{"formula": "Zn2Ba2ClF7", "sg": "P2_1/m", "xc": "DFT-r2SCAN", "volume per atom [Å³ per atom]": 15.8, "measured": "volume 15.92 Å³/atom (diffraction)"}
{"formula": "Ga4N3As", "sg": "P3m1", "case": "(10-10) in-plane biaxial strain of -1.5%", "xc": "GFN1-xTB (tight binding)", "volume per atom [Å³ per atom]": 15.4}
{"formula": "spinel Cr2HgSe4", "xc": "PBE0", "volume per atom [Å³ per atom]": 22.6}
{"formula": "Nb2Ni4Zn3", "sg": "P-3m1", "xc": "DFT-r2SCAN", "volume per atom [Å³ per atom]": 13.0}
{"formula": "AlAu2Mg3", "sg": "Immm", "xc": "DFT-r2SCAN", "volume per atom [Å³ per atom]": 19.1}
{"formula": "Ni7PtCoFe3", "sg": "Pmmm", "case": "(001) in-plane biaxial strain of -0.5%", "xc": "MACE-MPA-0 (machine-learned potential)", "volume per atom [Å³ per atom]": 11.6}
{"formula": "AlMo4", "sg": "I4/m", "xc": "DFT-r2SCAN", "volume per atom [Å³ per atom]": 15.4}
{"formula": "C14H16N2O8Zn", "sg": "P-1", "xc": "r2SCAN+rVV10", "volume per atom [Å³ per atom]": 8.6, "measured": "volume 9.07 Å³/atom (223 K, diffraction)"}
{"formula": "Sr3Si5", "sg": "P-62m", "xc": "DFT-PBEsol", "volume per atom [Å³ per atom]": 24.5}
{"formula": "V4CTe5", "sg": "C2/m", "xc": "r2SCAN+rVV10", "volume per atom [Å³ per atom]": 21.2}
{"formula": "loellingite FeAs2", "case": "at 2 GPa", "xc": "DFT (LDA)", "volume per atom [Å³ per atom]": 14.2, "measured": "FeAs2 (Pnnm) at ambient pressure: volume 15.19 Å³/atom (diffraction)"}
{"formula": "C6H8ClCuN2", "sg": "C2/c", "xc": "r2SCAN+rVV10", "volume per atom [Å³ per atom]": 9.9, "measured": "volume 10.47 Å³/atom (200 K, diffraction)"}
{"formula": "Ca6Au5P", "sg": "Cmmm", "xc": "DFT-r2SCAN", "volume per atom [Å³ per atom]": 23.2}
{"formula": "MgZr2ScN", "sg": "P4/mmm", "xc": "rSCAN", "volume per atom [Å³ per atom]": 18.3}
{"formula": "TeSe2O6", "sg": "P2_1/c", "xc": "r2SCAN+rVV10", "volume per atom [Å³ per atom]": 15.8}
{"formula": "monoclinic MoRb2O4", "xc": "r2SCAN+rVV10", "volume per atom [Å³ per atom]": 19.6, "measured": "volume 20.24 Å³/atom (diffraction)"}
{"formula": "NiCrF6", "sg": "R-3", "xc": "DFT-r2SCAN", "volume per atom [Å³ per atom]": 11.4}
{"formula": "ZnPtLa", "sg": "P-6m2", "xc": "optB88-vdW", "volume per atom [Å³ per atom]": 23.0}
{"formula": "RuHf3N4", "sg": "Cmmm", "xc": "HISS", "remark": "doubtful: the cell's symmetry or starting geometry may have kept it from a lower structure", "volume per atom [Å³ per atom]": 11.4}
{"formula": "SnZrO4", "sg": "Pmn2_1", "xc": "DFT-r2SCAN", "volume per atom [Å³ per atom]": 12.5}
{"formula": "BaSr3Pt4Te4", "sg": "C2/m", "case": "+0.5% uniaxial strain along [010]", "xc": "MACE-MPA-0 (machine-learned potential)", "volume per atom [Å³ per atom]": 27.7}
{"formula": "ZnAgPtLa2", "sg": "P2_1/m", "xc": "DFT-r2SCAN", "volume per atom [Å³ per atom]": 24.9}
{"formula": "Al2HfN", "sg": "Immm", "xc": "PET-OMat-S (machine-learned potential)", "volume per atom [Å³ per atom]": 14.3}
{"formula": "CaSnN2", "sg": "I-42d", "xc": "DFT-PBEsol", "volume per atom [Å³ per atom]": 15.6}